According to evGW0 from r²SCAN, calcium magnesium nitride (CaMg₂N₂) (P-3m1, No. 164) has a minimum direct band gap (evGW0) of 3.92 eV. Experimentally, CaMg2N2 (P-3m1) has a band gap of 3.2 eV (trigonal P-3m1, powder, 300 K, diffuse reflectance).